Calculated properties

| Crystal | Symmetry | Case | Functional | Remark | Result | experimental value |
|---|---|---|---|---|---|---|
| TiW₂N | P4/nmm, No. 129 | - | TPSS | doubtful: it includes the strain energy of another functional's geometry | E_f -0.75 eV/atom | - |
| BaCe(CO₃)₂F | R3̄m, No. 166 | - | r²SCAN+rVV10 | the magnetic order is undecided | magnetic moment 0.09 μ_B/atom | - |
| AgBi₂TaO₆ | P2₁/c, No. 14 | - | r²SCAN | - | hole mass along the b-axis 0.97 m_e; hole band mass in a direction inclined at 8° to [100] 1.0 m_e; hole effective mass at 8° from the normal to the ab plane 2.3 m_e | - |
| NaFe2Cl8 | C2/m | - | HSE | - | magnitude of the largest Fe magnetic moment within atomic spheres 3.87 Bohr magnetons; magnitude of the largest Cl magnetic moment within atomic spheres 0.21 Bohr magnetons | - |
| amorphous Ge23As18Sb18Se41 | - | - | r²SCAN+rVV10 | a learned potential made the glass | vibrational specific heat (harmonic, T = 500 K) 0.290 kJ/(kg K); vibrational specific heat (harmonic, T = 600 K) 0.292 kJ/(kg K) | - |
| Rh₅Ge₃ | Cmmm, No. 65 | lattice fixed to that of Rh₅Sn₃ | r²SCAN | without LO-TO splitting | maximum zone-center phonon frequency (no LO-TO splitting) 203 cm^-1 | - |
| Ag2Zn(CO3)2 | R-3 | - | r²SCAN | - | principal component of the electric field gradient at the carbon site 2.87 ×10²¹ V/m²; C-site field-gradient asymmetry parameter 0.00; principal component of the electric field gradient at the oxygen site -12.3 ×10²¹ V/m²; O-site field-gradient asymmetry parameter 1; O NQCC (absolute value) 7.64 MHz; highest O NQR frequency 2.02 MHz | - |
| Sr₂MnPaO₆ | I4/mmm, No. 139 | - | r²SCAN+U | - | principal component of the electric field gradient at the strontium site 0.78 ×10²¹ V/m²; Sr-site field-gradient asymmetry parameter 0.00; Sr NQCC (absolute value) 5.74 MHz; highest Sr NQR frequency 0.956 MHz; principal component of the electric field gradient at the manganese site -3.03 ×10²¹ V/m²; Mn-site field-gradient asymmetry parameter 0.01 | - |
| Y2B5 | C2/c | - | r²SCAN | - | avg. Bader charge (Y) 1.63 e; avg. Bader charge (B) -0.65 e | - |
| Sr₃Sc₂Bi₄ | C2/m, No. 12 | mobile holes (h⁺) | r²SCAN+SOC | The undoped crystal's own electrons and holes change the coefficient by 10 μV/K or more up to 10¹⁸ per cm³ at 300 K, up to 10²⁰ at 600 K and up to 10²⁰ at 900 K, and the second set's often at heavier doping and lower temperature too. Those values hang on the gap, and on giving electrons and holes the same relaxation time. r2SCAN usually makes a gap too narrow | absolute Seebeck coefficient S(T = 300 K) at doping level N = 1e+18 cm⁻³ 338 μV K⁻¹; absolute Seebeck coefficient S(T = 300 K) at doping level N = 1e+19 cm⁻³ 319 μV K⁻¹; absolute Seebeck coefficient S(T = 300 K) at doping level N = 1e+20 cm⁻³ 146 μV K⁻¹ | - |
| K₂ScSi₄O₁₀F | I4/m, No. 87 | absolute temperature 300 K | r²SCAN | - | third- to second-order force ratio F3/F2 in percent at classical thermal displacements 14 | - |
| Zr-ended orthorhombic perovskite-structured CaZrO₃(010) with a Ta(110) overlayer | - | - | r²SCAN+rVV10 | - | separation between the metal and substrate slabs 2.08 Å | - |
| MnRh₃ | Pm3̄m, No. 221 | - | r²SCAN | - | avg. Bader charge (Mn) 0.92 e; avg. Bader charge (Rh) -0.31 e | - |
| Rb2Li5B7O14 | Ama2 | - | r²SCAN | signs depend on the cell's orientation | electronic contribution to the Pockels coefficient r23 0.28 pm/V; electronic contribution to the Pockels coefficient r42 0.28 pm/V; electronic contribution to the Pockels coefficient r13 0.28 pm/V; electronic contribution to the Pockels coefficient r33 -0.38 pm/V; electronic contribution to the Pockels coefficient r51 0.27 pm/V | - |
| CrPdP | P6̄2m, No. 189 | (101̄0) surface plane, thickness t = 21.9 Å | GGA-PBEsol | - | work function φ 4.36 eV | - |
| MgAl₂TiO₆ | R3, No. 146 | - | r²SCAN | - | Kurtz–Perry effective second-harmonic generation coefficient dKP 3.17 pm/V; largest second-harmonic generation d coefficient for all-parallel polarisations 4.16 pm/V; Miller coefficient 0.133 pm/V | - |
| β-Ga₂O₃ | C2/m, No. 12 | - | r²SCAN | - | bulk elastic modulus 182 GPa | bulk modulus 202 GPa (β) |
| PbEu₂I₆ | R3̄m, No. 166 | - | r²SCAN+rVV10 | - | VBM offset between the two spin channels 2.37 eV; opposite-spin CBM relative to the overall CBM 0.00 eV | - |
| VCoB | Cmcm, No. 63 | - | r²SCAN | - | CIE L* 78; a* coordinate in CIELAB color space 0.00; b* value 0.00; CIE 1976 a,b chroma 0.00 | - |
| ordered W₀.₅Mo₀.₅Se₂ | P6̄m2, No. 187 | - | r²SCAN+rVV10 | - | K/G 1.40; longitudinal sound velocity vL 3.53 km s⁻¹; speed of sound (transverse waves) 2.13 km s⁻¹; mean sound velocity vm 2.36 km s⁻¹; TD 256 K; minimum phonon thermal conductivity 0.58 W m⁻¹ K⁻¹ | - |
| NiAl(110)/Au₂O₃(110) | - | - | r²SCAN+rVV10 | - | closest atomic contact across the interface 1.74 Å; dipole-induced potential shift at the interface -1.01 eV | - |
| Th₃Si₂ | P4/mbm, No. 127 | - | r²SCAN0 | - | cell volume per atom 25.8 A^3/atom | volume 25.50 Å³/atom (diffraction) |
| AgAuF4 | I4/mcm | at 300 K | r²SCAN | - | lattice thermal conductivity 1.3 W m⁻¹ K⁻¹; isotopically pure κph 1.3 W m⁻¹ K⁻¹; lattice thermal conductivity at a grain size of 100 nm 1.1 W m⁻¹ K⁻¹; lattice thermal diffusivity 0.51 mm²/s; volumetric heat capacity at constant volume 2.46 MJ/(m³ K); heat-capacity-weighted phonon–phonon linewidth in per cent of frequency 7.1 | - |
| AgTiVO₅ | C2/c, No. 15 | - | r²SCAN+SOC | The undoped crystal's own electrons and holes change the coefficient by 10 μV/K or more up to 10¹⁸ per cm³ at 900 K, and the second set's often at heavier doping and lower temperature too. Those values hang on the gap, and on giving electrons and holes the same relaxation time. r2SCAN usually makes a gap too narrow. HSE06 gives these bands a gap of 2.74 eV; The holes are so heavy that they may hop rather than move in bands, which the calculation assumes | σ/τ (undoped, 900 K) 0.00083 ×10¹⁸ per Ω m s | - |
| InP(111)A grown on AlSb(111)B, lattice match 3 | - | - | r²SCAN+rVV10 | not checked against measurements | valence-band offset (InP minus AlSb) -0.60 eV; conduction-band offset (InP minus AlSb) -0.81 eV | - |
| CsLu₄Ga₃Hf₂O₁₅ | P3, No. 143 | - | r²SCANh | - | magnetic moment 0.00 μ_B/atom | - |
| NaWF₆ | C2/m, No. 12 | - | HSE | - | magnitude of the largest W magnetic moment within atomic spheres 0.45 Bohr magnetons | - |
| Sc₈OS₃ | R3̄m, No. 166 | - | r²SCAN | - | computed VBM–CBM gap 0.00 eV | - |
| Ba₂Pd₄GeSb₃ | P4̄m2, No. 115 | - | r²SCAN | - | plasma frequency ωp 4.10 eV; RMS Fermi velocity 5.42 ×10⁵ m/s; electrical resistivity times electron MFP 16.6 ×10⁻¹⁶ Ω m²; ωp,min 2.43 eV; plasma frequency along the direction where it is highest 4.73 eV; ρ0λ along the best axis 12.8 ×10⁻¹⁶ Ω m² | - |
| P63/mmc Cd(0001) on Pnma MoGe2(100) | - | - | r²SCAN+rVV10 | - | work of separation (WoS) 1.74 J/m²; closest atomic contact across the interface 2.80 Å; V_CPD -0.987 eV | - |
| K3HoBr6 | P21/c | - | r²SCAN+rVV10 shifted to the HSE06 gap | 4f levels left out | direct absorption onset at α = 1 μm⁻¹ 5.93 eV; computed absorption onset energy minus bandgap 0.03 eV; direct absorption onset at α = 10 μm⁻¹ 6.04 eV; α_dir(589 nm) 0.00 per μm; ideal solar conversion efficiency of a 0.5 micron thick PV cell without phonon-assisted absorption 0.0 % | - |
| Ti2Rh6B | Fm-3m | - | r²SCAN | - | zero-point lattice expansion ΔV/V 0.42 % of volume; equilibrium volume at 300 K 13.49 A^3/atom; density ρ at T = 300 K 9.91 g/cm3; static bulk modulus 250 GPa; bulk modulus of elasticity at 0 K 246 GPa; bulk modulus of elasticity at 300 K 241 GPa | - |